1. CdZnTe2(001) (P-4m2) [zincblende (100)]/Ag3PO4(100) (P-43n) stack: r²SCAN+rVV10 ideal work of separation (W_sep) 1.06 J/m², shortest interatomic distance across the interface 2.05 Å, interfacial dipole shift -0.66 eV
2. C18H15NO5 (Cc, no. 9): r²SCAN+rVV10 minimum hydrogen–nitrogen bond distance d_min 1.02 Å, minimum carbon–hydrogen bond distance d_min 1.08 Å, minimum carbon–oxygen bond distance d_min 1.20 Å, C–C nearest-neighbor distance 1.38 Å, minimum carbon–nitrogen bond distance d_min 1.39 Å
3. Ba2(CO3)F2 (Pbcn, no. 60): r2SCAN elastic tensor component C11 103 GPa, elastic tensor component C12 53.7 GPa, elastic tensor component C13 41.5 GPa, elastic tensor component C22 114 GPa, elastic tensor component C23 43.2 GPa, elastic tensor component C33 66.1 GPa
4. FeCoNi4 (P21/m): BEEF-vdW (remark: doubtful: it includes the strain energy of another functional's geometry) E_f 0.0 eV per atom
5. O-for-P substitution at the Au/InP interface, Au(001) on InP(001), 1.43×10¹⁴ per cm²: r2SCAN (remark: an idealized interface; this method failed its lab check on Si and Ge) energy for P-site substitution in the InP interior with respect to the main interfacial site 0.61 eV, E(P site, 6th atomic layer of InP) − E(main interface site) 0.57 eV, ΔE vs. main interface site (P site, InP atomic layer 4) 0.39 eV, substitutional impurity energy on the phosphorus site in the second atomic plane of InP, referenced to the principal interface site 0.00 eV
6. BeSe (P63/mmc): r2SCAN E_f -0.4 eV per atom
7. YGeTe3 (C2/m, no. 12): HSE06 computed lowest direct bandgap 1.77 eV, computed band-gap energy (incl. SOC) 1.11 eV
8. Er2Ti2O7 pyrochlore: r2SCAN incompressibility 211 GPa; vs experiment: bulk modulus 220 GPa (cubic pyrochlore, powder, high-pressure XRD equation of state)
9. Y5Cu2Te (I4/mcm, no. 140): r2SCAN DOS at E_F with SOC 0.57 per eV per atom
10. Ge/AlGaAs (18.75% Al) heterojunction on GaAs(110): HSE06 + spin-orbit coupling (remark: this method failed a lab check: barrier for electrons) conduction band offset ΔE_c (positive if lower in Ge) 0.100 eV
11. Co4Pt3 (I4/mmm, no. 139): r2SCAN electronic DOS at the Fermi energy 0.76 per eV per atom
12. Sr5CaAu6 (Immm): r2SCAN unscreened Drude plasma energy 5.51 eV, minimum principal-axis bare plasma energy ħω_p,min 5.35 eV, energy of the lowest plasmon mode 10.75 eV, −ε_1/ε_2 at 633 nm 0.98, solar absorptance of an opaque sample 36 %, visible transmittance T_vis at a film thickness of 10 nm 67 %
13. MgP2 (Cmce, no. 64), holes: r²SCAN + spin-orbit coupling (remark: The undoped crystal's own electrons and holes change the coefficient by 10 μV/K or more up to 10¹⁸ per cm³ at 900 K, and the second set's often at heavier doping and lower temperature too. Those values hang on the gap, and on giving electrons and holes the same relaxation time. r2SCAN usually makes a gap too narrow. HSE06 gives these bands a gap of 1.30 eV) peak thermoelectric power factor per relaxation time at 300 K 5.3 ×10¹⁰ W/(m K² s)
14. MgIn2S4 (P63mc), +1% uniaxial strain along [1-100]: r²SCAN+D3(BJ) a-axis lattice constant 3.996 Å, c-axis lattice parameter 23.79 Å, calculated density 3.883 g/cm³, mean NN distance 2.476 Å, shortest Mg–X distance (X in the first shell) 2.369 Å, maximum first-shell Mg–neighbour separation r_max 2.602 Å; vs experiment: unstrained MgIn2S4 (spinel, Fd-3m): density 4.132 g/cm³ (X-ray density)
15. SrMn3O4 (P4/mmm, no. 123): r²SCAN+U magnetic moment per atom 0.0 μB/atom
16. SbGaCl6 (C2, no. 5): evGW@r²SCAN computed band gap 5.4 eV
17. BaSrPdAg (Amm2), +2% biaxial strain in the (001) plane, other dimensions held: HSE06 computed band gap 0.0 eV
18. Ba2LaTi3O9 (Cmmm, no. 65): r²SCAN+U (remark: metallic, and in good metals electrons carry most of the heat) B/G 1.77, P-wave velocity V_P 7.26 km s⁻¹, shear-wave speed c_s 4.12 km s⁻¹, mean acoustic wave velocity 4.58 km s⁻¹, characteristic Debye temperature Θ 586 K, minimum phonon thermal conductivity 1.6 W/mK
19. Au5GaBi (P4/mmm, no. 123): r2SCAN electric field gradient V_zz at Ga 0.72 ×10²¹ V/m², η of the EFG at Ga 0.00, magnitude of e²qQ/h at the Ga site 2.97 MHz, max. NQR freq. (Ga) 1.49 MHz, electric field gradient V_zz at Bi 23.0 ×10²¹ V/m², η of the EFG at Bi 0.00
20. CaTeO4 (P21/c, no. 14): r2SCAN electron effective mass at 6° from [10−1] 0.46 m_e, electron effective mass at 3° from [101] 0.55 m_e, effective electron mass in the b direction 0.58 m_e
21. CuMnSe2 (P-42m, no. 111): r2SCAN minimum copper–selenium bond distance d_min 2.41 Å, minimum manganese–selenium bond distance d_min 2.47 Å
22. MoCrIr2 (Pmm2, no. 25): r2SCAN electric field gradient V_zz at Mo -3.57 ×10²¹ V/m², η of the EFG at Mo 0.81, magnitude of e²qQ/h at the Mo site 1.90 MHz, max. NQR freq. (Mo) 0.519 MHz, electric field gradient V_zz at Cr -1.48 ×10²¹ V/m², η of the EFG at Cr 0.61
23. Mg4Ga2N (I41/amd, no. 141): r2SCAN E_f -0.5 eV per atom
24. BeGaAlSe4 (I-4, no. 82): PET-OMAD-S (machine-learned potential) lowest optical phonon frequency at Γ (imaginary shown as negative) 88.99 1/cm